nickel subsulfide (Cmcm, no. 63) by DFT (r2SCAN) -> net magnetic moment 0.0 μB per atom
rubidium arsenide (P6₃/mmc, no. 194) by r2SCAN+rVV10 -> net magnetic moment 0.0 μB per atom
scandium platinum aluminum silicide (Sc₃Pt₃AlSi₂) (P6̄2m, no. 189) by DFT (r2SCAN) -> net magnetic moment 0.0 μB per atom
cesium thallium manganese chloride (Cs₂TlMnCl₆) (R3̄m, no. 166) by r2SCAN+U -> volume 30 Å³ per atom
barium cadmium tungsten oxide (Ba₂CdWO₆) (R3, no. 146) by hybrid DFT (HSE06) -> formation energy -2.3 eV per atom
intermetallic LuMnGa (Amm2, no. 38) by DFT (r2SCAN) -> density 8.57 g/cm³, cohesive energy 3.95 eV/atom, states at Fermi level 0.37 per eV per atom
Zr2BSe (P63/mmc) by DFT (r2SCAN) -> formation energy -1.2 eV per atom
intermetallic RuPdAl₂ (P4/mmm, no. 123), on the lattice of RuNiAl2 by DFT (LDA) -> density of states at the Fermi level 0.194 states/eV per atom, mean Fermi velocity 8.106 10⁵ m/s
cubic mercuric fluoride by DFT (PBEsol) -> Poisson's ratio (Hill average) 0.426, longitudinal speed of sound in a polycrystal 3.651 km/s
magnesium zinc oxide (Mg₂ZnO₃) (I4/mmm, no. 139), +2.25% biaxial strain in the (001) plane by MS2 -> theoretical smallest direct gap 3.480 eV
ordered W₀.₅Mo₀.₅Si₂(100) surface (Cmmm, no. 65), 4.6 Å film by DFT (r2SCAN) -> work function 4.2 eV
strontium copper manganese oxide (Sr₂CuMnO₆) (Fm3̄m, no. 225) by DFT (r2SCAN) -> volume 11 Å³ per atom
Bi2Sn2Se2S3 (P-3m1), orbitals: Bi S Se Sn by r2SCAN+rVV10 -> exfoliation energy 18.3 meV/Å², share of Bi s at the top of a free layer's filled states 3 %, share of Bi p at the top of a free layer's filled states 10 %, share of S s at the top of a free layer's filled states 5 %, share of S p at the top of a free layer's filled states 37 %, share of Se s at the top of a free layer's filled states 1 %
HCrO₂ (I4/m, no. 87) by r2SCAN+rVV10 -> net magnetic moment 0.8 μB per atom
KLaS2 (R-3m) by r2SCAN+rVV10 -> density 3.51 g/cm³, energy above competing phases -108 meV/atom, cohesive energy 5.03 eV/atom
intermetallic PdTlPb(113) surface (Fmmm, no. 69) by DFT (r2SCAN) -> surface energy 0.5 J/m²
B19 MoPt by revTPSS (remark: doubtful: it includes the strain energy of another functional's geometry) -> formation energy -0.3 eV per atom
lithium sodium sulfate (R3̄, no. 148), temperature: 300 by Boltzmann equation in PET-MAD, on a structure that the potential relaxed and DFT didn't -> mean width of the phonons, as a share of their frequency, at 300 K by the Boltzmann equation in a learned potential 8.7 %
GeH₂·NH₃·H₂O (P2₁, no. 4) by the Bethe-Salpeter equation (on r2SCAN's bands) -> total oscillator strength of the first bright exciton 5.76 per nm³, height of the lowest singlet exciton above the lowest triplet 212.8 meV, best-polarised oscillator strength of the first bright exciton 17.3 per nm³, binding energy of the lowest singlet exciton by the Bethe-Salpeter equation 1.066 eV
SrMg2 (Fd-3m) by DFT (r2SCAN) -> formation energy -0.1 eV per atom [measured: SrMg2 (P63/mmc): formation enthalpy = -21.4 kJ/mol]
CaZnAsH (P4/nmm) by DFT (r2SCAN) -> volume 17 Å³ per atom
BaMg3Te (P-6m2) by DFT (PBEsol) -> volume 32 Å³ per atom
InSiI₅ (C2/c, no. 15) by PET-MAD, harmonic, on a structure that the potential relaxed and DFT didn't -> lowest optical phonon at Γ (negative if imaginary) by a learned potential 11 cm⁻¹, highest phonon at Γ without the LO shift by a learned potential 503 cm⁻¹, lowest phonon among the waves that double the cell (negative if imaginary) by a learned potential 6 cm⁻¹, most imaginary phonon (negative, or 0 if there is none) by a learned potential 0 cm⁻¹, top of the phonon spectrum by a learned potential 503 cm⁻¹, mean phonon frequency by a learned potential 109 cm⁻¹
tin molybdenum oxide (SnMoO₅) (Pm, no. 6) by HSE06@PBE -> theoretical smallest direct gap 2.930 eV